DFT results

| formula | symmetry | case | measured | theory | remark | formation energy [eV/atom] |
|---|---|---|---|---|---|---|
| LiCd2InS4 | I-42m, no. 121 | - | - | DFT-HSE06 | - | -0.92 |
| Ti6RhSb2 | P-62m, no. 189 | - | - | DFT-r2SCAN | - | -0.54 |
| ZrCoSi3 | Cmmm | - | - | DFT-PBEsol | - | -0.75 |
| Ca2Sb3AsP2 | P1, no. 1 | - | - | DFT-r2SCAN | - | -0.51 |
| L12 Cu3Au | Pm-3m, no. 221 | - | formation enthalpy = -28.45 kJ/mol (quoted from Orr) | BEEF-vdW | - | -0.03 |
| Cu2MgSn3S8 | R-3m, no. 166 | no spin | - | DFT-r2SCAN | - | -0.66 |
| YCu4Ag | F-43m, no. 216 | - | - | DFT (LDA) | - | -0.27 |
| InYCu4 | F-43m, no. 216 | - | - | rSCAN | - | -0.30 |
| Cd2Si2PAs3 | C2, no. 5 | - | - | r2SCAN+SOC | - | -0.23 |
| Pd14CuSn | Amm2, no. 38 | - | - | DFT-r2SCAN | - | -0.12 |
| vacancy-ordered double perovskite Rb2SnBr6 | - | - | - | HSE06, corrected for spin-orbit coupling | - | -1.32 |
| ZrTe3O8 | Ia-3, no. 206 | - | - | B3LYP | - | -1.68 |
| ZrTaW4 | P63mc, no. 186 | - | - | rMS-RPBEl | doubtful: it includes the strain energy of another functional's geometry | -0.02 |
| Cs2Li2NpSe4 | C2/m | - | - | r2SCAN+rVV10 | - | -1.59 |
| Hg5ZnSe2Te4 | P3m1, no. 156 | - | - | SCAN | doubtful: it includes the strain energy of another functional's geometry | -0.22 |
| Zn7Ta8WO28 | P1, no. 1 | - | - | DFT-r2SCAN | - | -2.50 |